First-principles data

In experiments on C4H12Cl2CuN20 (P4nc), a = 9.513, c = 8.851 Å (294 K, diffraction). C4H12Cl2CuN20 (P4nc) was studied in r2SCAN+D3(BJ), where its unit-cell edge length a equals 9.416 Å, its c lattice constant equals 8.742 Å, its mass density equals 2.034 g/cm3 and its mean nearest-neighbour distance equals 1.230 Å.
ZnAuZr (P-62m) was studied in r²SCAN, where its real part of the dielectric constant at a wavelength of 633 nm equals 0.79 and its imaginary part of the dielectric function at 633 nm equals 29.
Within r²SCAN, the (221) surface of Li2CuSb (F-43m) (remark: may be polar) is found to have a surface energy per unit area of 0.59 J/m².
BaY2MgO5 (Immm) was studied in r²SCAN, where its Vzz at the Mg nucleus equals -4.59 ×10²¹ V/m², its asymmetry parameter η of the Mg EFG tensor equals 0.24, its magnitude of e²qQ/h at the Mg site equals 22.1 MHz and its position of the highest-frequency peak in the magnesium NQR spectrum equals 6.55 MHz.
BaLi2O2 (I41/amd) was studied in r²SCAN, where its mh* (harmonic average over directions) equals 1.155 m₀.
Within HSE, a (010)-oriented surface of VMgO3 (Cmcm) (O-terminated, with MgV beneath, from the bulk band edges) is found to have a surface ionisation energy of 7.39 eV.
MnSr2As2 (Ibam) was studied in r2SCAN+rVV10 and PBEsol+U, where its static relative permittivity equals 16.4.
Within r²SCAN, GaCo5Y2B2 (P4/mbm) is found to have an atomic volume of 12.3 Å³ per atom.
Within HSE, Zn incorporated on the Al sublattice paired with O incorporated on the N sublattice (Zn_Al–O_N) in wurtzite AlN (P63mc) (remark: at or just beyond a band edge in HSE06) is found to have a trap level Et − Ev (2-/0) of 5.62 eV and a trap depth Ec − Et (2-/0) of -0.02 eV.
Ti5Si3 (P63/mcm) was studied in r²SCAN, where its plasma frequency equals 2.6 eV, its root-mean-square Fermi velocity equals 0.29 ×10⁶ m/s, its logarithmic average phonon frequency ω_log equals 24 meV, its λ-weighted rms phonon frequency √⟨ω²⟩ equals 28 meV, its λ⟨ω²⟩ equals 200 meV² and its median phonon energy weighted by α²F(ω)/ω equals 23 meV.
A Se vacancy (V_Se) in Sr2Si2Se5 (P21/c) (crystallographic site 4e, x/a = 0.09, y/b = 0.08, z/c = 0.94) was studied in r2SCAN+rVV10 with HSE06 band edges (remark: further charges may be stable), where its zero-phonon line (ZPL) for electron capture at q = +2 equals 1.96 eV, its relaxation energy E_rel (electron capture, initial charge +2) equals 0.92 eV, its average vibrational quantum for electron capture by a centre of charge +2 equals 17 meV, its S (Huang–Rhys, lower bound) for e⁻ capture at q = +2 equals 53.3, its classical activation energy for non-radiative electron capture by a centre of charge +2 equals 0.30 eV and its luminescence band maximum for radiative capture of an electron by the defect with charge +2 equals 1.04 eV.
C14H10Cl2Cu2N4 (P21/c) was studied in r2SCAN+rVV10, where its Vzz at the Cu nucleus equals -4.05 ×10²¹ V/m², its asymmetry parameter η of the Cu EFG tensor equals 0.92, its magnitude of e²qQ/h at the Cu site equals 21.5 MHz, its position of the highest-frequency peak in the copper NQR spectrum equals 12.2 MHz, its Vzz at the Cl nucleus equals -6.01 ×10²¹ V/m² and its asymmetry parameter η of the Cl EFG tensor equals 0.49.
K2Se (110) covered by La2Hf2O7 (110) was studied in r2SCAN+rVV10 with HSE06 band edges, where its valence band offset Ev(La2Hf2O7) − Ev(K2Se) equals -2.28 eV and its conduction band offset Ec(La2Hf2O7) − Ec(K2Se) equals 0.665 eV.
Within r²SCAN, CrTa5 (C2/m) is found to have a plasma frequency of 5.75 eV, a root-mean-square Fermi velocity of 4.46 ×10⁵ m/s, a bulk resistivity × electron mean free path of 6.94 ×10⁻¹⁶ Ω m², a lowest Drude plasma frequency of 4.26 eV, a maximum Drude plasma frequency of 7.08 eV and a ρλ product along the best axis of 4.45 ×10⁻¹⁶ Ω m².
Within r²SCAN, K2PbCdO4 (P2/m) is found to have a calculated direct gap Eg,dir with spin-orbit coupling included of 1.35 eV.
Within PET-OMAD-S (machine-learned potential), Sn2SrRb2S4 (C2/m) (-1% (001) biaxial strain) is found to have a strain energy Es of 1.107 meV/atom and an average in-plane stress (σxx + σyy)/2 (tensile > 0) of -0.589 GPa.
Within r²SCAN, Fe5RhPt4 (Pmmm) is found to have a bulk elastic modulus of 216 GPa.
Within r2SCAN with HSE06 band edges, an Er vacancy (V_Er) in tetragonal Er2Ge2O7 is found to have an unpaired electron count excluding 4f shells at charge -1 of 0.00, an unpaired electron count excluding 4f shells at charge -2 of 1 and an unpaired electron count excluding 4f shells at charge -3 of 0.00.
V5C2 (C2/c) was studied in r²SCAN, where its unscreened intraband plasma energy equals 2.14 eV, its lowest bare plasma energy over all polarisations equals 1.67 eV, its energy of the lowest-lying plasmon equals 13.05 eV, its opaque-surface solar absorptance α_sol equals 40 %, its visible transmittance T_vis at a film thickness of 10 nm equals 17 % and its hyperbolic bandwidth equals 0.00 eV.
Be5ZnO6 (P31m) was studied in r²SCAN, where its mass density equals 3.79 g/cm3 and its cohesive energy Ec equals 5.84 eV atom⁻¹.
In the lab, Gd2O3 (Ia-3) shows a thermal conductivity of 0.1 W/(cm K). Within r²SCAN, Gd2O3 (R-3c) (300 K) is found to have a lattice thermal conductivity (κl) along [100] of 10 W/mK, a κph ∥ b of 10 W/mK and a κ_lat (c axis) of 8.6 W/mK.
Within r²SCAN, CeNi2B2C (I4/mmm) is found to have a 450 nm reflectance of 50 %, a 550 nm reflectance of 57 %, a 633 nm reflectance of 53 % and a 650 nm reflectance of 52 %.
Within r2SCAN with HSE06 band edges, La incorporated on the Ca sublattice (La_Ca) in Ca2GeSiN4 (I-4) (site at 0 0 0, multiplicity 2, Wyckoff letter a) (remark: further charges may be stable) is found to have a 0–0 transition energy for hole capture starting from charge state -3 of 3.95 eV, a reorganisation energy λ for hole capture by a centre of charge -3 of 0.96 eV, a mean phonon energy ħω for hole capture at q = -3 of 49 meV, a Huang–Rhys factor S (lower bound, hole capture, q = -3) of 19.4, a classical hole capture barrier from the configuration coordinate diagram (initial charge -3) of 2.33 eV and an Eem (radiative h⁺ capture, initial charge -3) of 2.99 eV.
Within r²SCAN, Np3Se5 (Pnma) is found to have an energy above hull (E_hull) of 0.0 meV/atom, a cohesive energy Ec of 5.08 eV atom⁻¹, a mass density of 8.93 g/cm3 and an energy of formation including the spin-orbit interaction of -1.803 eV atom⁻¹.